{"formula": "AgGeY", "sg": "#186", "xc": "r²SCAN", "energy of formation [eV/atom]": -0.69}
{"formula": "CoZr₅", "sg": "#8", "xc": "r²SCAN", "energy of formation [eV/atom]": -0.02}
{"formula": "SSeV₃", "sg": "#63", "xc": "rev-vdW-DF2", "energy of formation [eV/atom]": -0.69}
{"formula": "Ga₃N₂Nb₆", "sg": "#193", "xc": "r²SCAN", "energy of formation [eV/atom]": -0.69}
{"formula": "Cd₂EuP₂", "sg": "#164", "xc": "optB86b-vdW", "energy of formation [eV/atom]": -0.65}
{"formula": "Al₅As₄Ga₃P₄", "sg": "#8", "xc": "r²SCAN+D4", "energy of formation [eV/atom]": -0.34}
{"formula": "MgTe (magnesium telluride)", "sg": "#129", "xc": "r²SCAN+rVV10", "energy of formation [eV/atom]": -0.93, "lab value": "MgTe (P63mc): formation enthalpy = -208 kJ/mol (powder, tabulated experimental enthalpy)"}
{"formula": "Cr₄Mn₂N₃Zn₃", "sg": "#15", "xc": "r²SCAN", "energy of formation [eV/atom]": -0.42}
{"formula": "Ag3NpI2Cl6", "sg": "C2/m", "xc": "r²SCAN+rVV10", "energy of formation [eV/atom]": -1.14}
{"formula": "AgCl₅CuTl₂", "sg": "#36", "xc": "r²SCAN+U+rVV10", "energy of formation [eV/atom]": -0.87}
{"formula": "L12 Pt₃Zr", "xc": "RPA@r²SCAN", "energy of formation [eV/atom]": -1.09, "lab value": "Pt3Zr (P63/mmc): formation enthalpy = -552 kJ/mol (298 K)"}
{"formula": "Al₇Pd₂Y₃", "sg": "#166", "xc": "vdW-DF2", "energy of formation [eV/atom]": -0.69}